First-principles data

At the HSE06 level, Y4Zr4Pb3Sb [I4mm] shows an electronic density of states near the Fermi level (within about 0.4 eV) of 0.561 states/eV per atom. At the r2SCAN level, a neutral C interstitial in CrFeIr2 [No. 25] (32-atom cell) (remark: doubtful: the cells may be in different spin or electronic states, so their differences needn't come from the stated change) shows an electronic density of states near the Fermi level (within about 0.4 eV) of 0.713 states/eV per atom. At the r2SCAN level, Ba substituting for Sr (4-fold site) in Sr3Mg2 [P4/mbm] (1 in 18) shows an electronic density of states near the Fermi level (within about 0.4 eV) of 0.970 states/eV per atom. According to r2SCAN, Au substituting for Pd in RhPdGa [No. 107] (1 in 9) has an electronic density of states near the Fermi level (within about 0.4 eV) of 0.583 states/eV per atom. According to PBEsol, CoCu [No. 166] has an electronic density of states near the Fermi level (within about 0.4 eV) of 0.719 states/eV per atom, a spin polarization P close to the Fermi level of -51.33 % and a largest atomic spin magnetic moment of 1.691 μ_B. According to r2SCAN, Li substituting for Pd (13-fold site) in Pd3Ge [No. 140] (1 in 24) has an electronic density of states near the Fermi level (within about 0.4 eV) of 0.285 states/eV per atom. At the r2SCAN level, Ir2HgO6 [No. 162] shows an electronic density of states near the Fermi level (within about 0.4 eV) of 0.590 states/eV per atom, a spin polarization P close to the Fermi level of -6.21 % and a largest atomic spin magnetic moment of 0.598 μ_B. At the HSE06 level, a neutral C interstitial in AgGa7 [No. 225] (32-atom cell) shows an electronic density of states near the Fermi level (within about 0.4 eV) of 0.336 states/eV per atom. According to WC, BiPTe [No. 62] has an electronic density of states near the Fermi level (within about 0.4 eV) of 0.236 states/eV per atom. According to PBEsol, InTeS [No. 63] has an electronic density of states near the Fermi level (within about 0.4 eV) of 0.215 states/eV per atom. At the LDA level, Cd3HgSn4Se4 [P3m1] shows an electronic density of states near the Fermi level (within about 0.4 eV) of 0.325 states/eV per atom. According to PBEsol, BaRu2AsP [No. 107] has an electronic density of states near the Fermi level (within about 0.4 eV) of 0.376 states/eV per atom. According to r2SCAN+D4, BaAgGa3 [No. 42] has an electronic density of states near the Fermi level (within about 0.4 eV) of 0.400 states/eV per atom. At the PBEsol level, La4Pt2Cu5Ag [No. 42] shows an electronic density of states near the Fermi level (within about 0.4 eV) of 0.632 states/eV per atom, a G_Hill of 16.40 GPa, a Hill-averaged Young's modulus of 46.16 GPa, a highest Gamma-point phonon wavenumber of the calculated cell of 205.5 cm-1, a VRH Poisson's ratio of 0.407 and a longitudinal wave velocity of the polycrystalline aggregate of 3.402 km/s. At the vdW-DF3-opt2 level, Hg substituting for Tl in TlPdF3 [Pm-3m] (1 in 8) shows an electronic density of states near the Fermi level (within about 0.4 eV) of 0.316 states/eV per atom. According to PBEsol, CaCoNiSiGe [P4mm] has an electronic density of states near the Fermi level (within about 0.4 eV) of 0.593 states/eV per atom. At the LDA level, Ni7Sn8 [No. 10] shows an electronic density of states near the Fermi level (within about 0.4 eV) of 0.425 states/eV per atom. According to r2SCAN, ZrTi2CuCd2 [No. 139] (on the lattice of ZrTi2CuIn2) has an electronic density of states near the Fermi level (within about 0.4 eV) of 0.762 states/eV per atom, a spin polarization P close to the Fermi level of 13.44 % and a largest atomic spin magnetic moment of 1.156 μ_B. At the r2SCAN+rVV10 level, Ag substituting for Pt in PtNiAl2 [No. 119] (1 in 9) shows an electronic density of states near the Fermi level (within about 0.4 eV) of 0.232 states/eV per atom. According to rev-vdW-DF2, Lu substituting for Nb in beta-Nb2C (1 in 18) has an electronic density of states near the Fermi level (within about 0.4 eV) of 0.566 states/eV per atom. At the r2SCAN level, Ir3Co11 [P-6m2] shows an electronic density of states near the Fermi level (within about 0.4 eV) of 0.916 states/eV per atom, a spin polarization P close to the Fermi level of -46.37 % and a largest atomic spin magnetic moment of 2.000 μ_B. At the LDA level, ZrNbMo2Ge2 [Pmn21] shows an electronic density of states near the Fermi level (within about 0.4 eV) of 0.644 states/eV per atom. According to PBEsol, MgTi2O4 spinel [No. 227] (+1.2% uniaxial strain along [111]) has an electronic density of states near the Fermi level (within about 0.4 eV) of 0.581 states/eV per atom, an energy relative to the unstrained structure of 0.824 meV/atom and a uniaxial stress (+ tensile, − compressive) of 2.222 GPa. According to LDA, Pd20Te7 [R-3] has an electronic density of states near the Fermi level (within about 0.4 eV) of 0.446 states/eV per atom. According to PBEsol, Ca3ZnAl3Ge2 [No. 157] has an electronic density of states near the Fermi level (within about 0.4 eV) of 0.319 states/eV per atom. According to rev-vdW-DF2, Ir substituting for Rh in Hf3Rh2Co [P4/mmm] (25% Ir) has an electronic density of states near the Fermi level (within about 0.4 eV) of 0.912 states/eV per atom, a total spin magnetic moment of the cell of 0.000 μ_B and a largest atomic spin magnetic moment of 0.000 μ_B. According to MS-B86bl, Sr4Au2O [No. 11] has an electronic density of states near the Fermi level (within about 0.4 eV) of 0.472 states/eV per atom. According to mBEEF, Zn substituting for Ag (site 2 of 4) in Ag4Al7 [P1] (1 in 12) has an electronic density of states near the Fermi level (within about 0.4 eV) of 0.286 states/eV per atom. According to rev-vdW-DF2, L21 TaCo2Al has an electronic density of states near the Fermi level (within about 0.4 eV) of 0.559 states/eV per atom, a spin polarization P close to the Fermi level of -2.44 % and a largest atomic spin magnetic moment of 0.980 μ_B. Measurements on TaCo2Al (Fm-3m) find an ordered moment of 0.75 μB (for Co). At the HSE06 level, La substituting for Ba (10-fold site) in BaIrO3 [No. 15] (1 in 6) shows an electronic density of states near the Fermi level (within about 0.4 eV) of 0.364 states/eV per atom. According to mBEEF, Ag substituting for Ge (next to 6 Pd and 3 Ti) in TiPdGe [P-62m] (1 in 9) (remark: doubtful: the average over energy may be far from the value at the Fermi level itself, and can even change the other way) has an electronic density of states near the Fermi level (within about 0.4 eV) of 0.631 states/eV per atom. According to r2SCAN, Sc3CoAl3Sn2 [No. 157] has an electronic density of states near the Fermi level (within about 0.4 eV) of 0.417 states/eV per atom.